DFT results

compound; space group; case; method; remark; result; experiment
monoclinic CrS4Se2V2; Pc; -; r2SCAN+rVV10; may be too low, without LO-TO splitting; maximum phonon frequency 420 cm-1; -
F-43m CuI(110) on P-4m2 AlInAs2(100) [zincblende (110)], fit 3; -; -; HSE06; this method missed its lab check; "valence band offset of CuI with respect to AlInAs2 0.44 eV; conduction band offset of CuI with respect to AlInAs2 1.57 eV"; -
monoclinic Al3Rh2Y2; C2/m; -; r2SCAN; metallic, and in good metals electrons carry most of the heat; "K/μ 2.22; longitudinal sound velocity 5.41 km/s; S-wave velocity VS 2.87 km/s; average speed of sound 3.21 km/s; Debye temperature TD 358 K; κph,min 0.87 W/mK"; -
trigonal Mo3TaTi2; P3m1; -; MACE-MPA-0 (machine-learned potential); -; lowest optical-branch frequency at the BZ center (negative for an imaginary mode) 140.7 cm-1; -
monoclinic B2S3 (boron trisulfide); C2; -; r2SCAN; -; calculated band gap 2.7 eV; B2S3 (phase not stated): band gap 3.7 eV
triclinic C10H11N3OS; P-1; -; r2SCAN+rVV10; -; formation energy per atom -0.1 eV atom⁻¹; -
RbIn3Cr2O8(OH)6; R-3m; -; r2SCAN; -; "zz component of the H electric-field-gradient tensor in its principal axis system 3.93 ×10²¹ V/m²; η of the EFG at H 0.08; magnitude of CQ(H) 0.271 MHz; H NQR frequency ν_NQR (highest line) 0.209 MHz"; -
MgPd2Ag; Fm-3m; -; r2SCAN; -; "electron-phonon mass enhancement parameter λ 0.106; electron mean free path λ (300 K) 47.84 nm"; -
AsP; -; Ge_As in a sheet, 12.5% Ge; SOGGA; -; conduction band minimum below the vacuum level 4.9 eV; -
Nb2MoAlC2; P3m1; neutral C vacancy (site 4 of 4), 48-atom cell; r2SCAN+SOC; -; DOS near EF (about ±0.4 eV) 0.392 states/eV per atom; -
monoclinic BaSe2 (barium diselenide); C2/c; -; GW (G₀W₀@r2SCAN); -; "calculated minimum vertical gap between the valence and conduction bands 2.27 eV; Z(VBM) 0.76; quasiparticle renormalization factor Z at the CBM 0.77; calculated band gap including spin-orbit coupling 2.16 eV; calculated smallest direct gap including spin–orbit coupling (SOC) 2.23 eV"; -
Tm5Ir3; P4/ncc; -; r2SCAN; -; nearest-neighbour Tm–Ir distance 2.79 Å; -
monoclinic ordered Hg0.5Zn0.5S; Cm; at 300 K; r2SCAN; -; "cubic-to-harmonic force ratio in percent at classical thermal displacements 24; four-phonon share of heat-carrying phonon scattering in per cent 27; wave-like tunneling share of κL in percent 9"; -
BaCa2GaO4F; I4/mcm; -; DD-r2SCANH; -; calculated smallest direct gap 7.371 eV; -
wurtzite-stannite Cu2ZnGeS4; Pmn21; electrons; r2SCAN + SOC; The undoped crystal's own electrons and holes change the coefficient by 10 μV/K or more up to 10¹⁸ per cm³ at 900 K, and the second set's often at heavier doping and lower temperature too. Those values hang on the gap, and on giving electrons and holes the same relaxation time. r2SCAN usually makes a gap too narrow. HSE06 gives these bands a gap of 1.77 eV; "peak τ-scaled power factor σS²/τ at 300 K under the constraint abs(S) ≥ 100 μV K⁻¹ 1.7 ×10¹⁰ W/(m K² s); peak τ-scaled power factor σS²/τ at 600 K under the constraint abs(S) ≥ 100 μV K⁻¹ 20 ×10¹⁰ W/(m K² s)"; -
tetragonal BaFe2As2 (barium iron arsenide); I4/mmm; -; r2SCAN; -; "elastic shear modulus 36.2 GPa; elastic modulus 90.4 GPa; Poisson coefficient 0.25; mass per unit volume 6.15 g/cm3; bulk modulus 60.0 GPa; Ranganathan–Ostoja-Starzewski anisotropy index 0.22"; bulk modulus 65.7 GPa (tetragonal ThCr2Si2-type, 300 K, high-pressure synchrotron powder XRD)
orthorhombic Pt2TaZn; Pmm2; -; PBEsol; -; "Voigt-Reuss-Hill Poisson ratio ν_VRH 0.358; polycrystalline P-wave velocity 4.310 km/s; polycrystalline transverse sound velocity 2.026 km/s; θD from the mean sound velocity 273.6 K"; -
orthorhombic RbMoO3(IO3) (rubidium molybdenyl iodate); Pna21; N_O, site 4a at 0.06 0.52 0.97; r2SCAN with HSE06 band edges; further charges may be stable; "trap level Et − Ev (−1/+3) 1.84 eV; trap depth Ec − Et (−1/+3) 1.92 eV"; -
orthorhombic La2O5Zr; Pnma; -; r2SCAN; -; "5d-projected electron count per La site in the occupied bands 1.1; La 5d-band center vs. VBM (occupied states) -1.95 eV; 4f-projected electron count per La site in the occupied bands 0.2; La 4f-band center vs. VBM (occupied states) -0.93 eV; 4d-projected electron count per Zr site in the occupied bands 1.8; Zr 4d-band center vs. VBM (occupied states) -2.65 eV"; -
glassy Se-S-As (30 at.% S and 10 at.% As, balance Se); -; -; r2SCAN+rVV10; "a learned potential made the glass; its conductivities tend to be high"; "minimum thermal conductivity at 300 K (Cahill-Pohl model) 0.25 W/mK; Cahill-Pohl minimum thermal conductivity at high temperature 0.25 W/mK; longitudinal sound speed cL 2.12 km/s; transverse sound speed cT 1.13 km/s"; -
zeolite Li-A(BW) (LiAlSiO4·H2O); -; -; r2SCAN; -; valence-band separation Ev1 − Ev2 0.00 eV; -
monoclinic Ca2O6RuY; Pc; -; r2SCAN; -; "K/μ 2.19; longitudinal sound velocity 6.94 km/s; S-wave velocity VS 3.70 km/s; average speed of sound 4.13 km/s; Debye temperature TD 529 K; κph,min 1.5 W/mK"; -
orthorhombic CuTe5Y3; Pbam; -; r2SCAN; -; "mass per unit volume 5.24 g/cm3; energy above the convex hull of competing phases 64 meV per atom; E_coh per atom 4.43 eV atom⁻¹"; -
tetragonal BO4Sb; I41/amd; temperature: 300; r2SCAN; -; "max. principal κL (300 K, BTE, r2SCAN) 28.28 W/mK; isotropic average of the lattice thermal conductivity tensor at 300 K without isotopic disorder (phonon Boltzmann equation, r2SCAN meta-GGA) 24.41 W/mK; four-phonon scattering fraction for heat-carrying modes at 300 K from the Boltzmann transport equation with r2SCAN 2.8 %; r2SCAN BTE mean free path Λ50 at 50% thermal conductivity accumulation at 300 K 73.7 nm; lattice thermal conductivity κa at 300 K from r2SCAN BTE calculations 22.18 W/mK; b-axis lattice thermal conductivity at 300 K from the Boltzmann transport equation with r2SCAN 22.18 W/mK"; -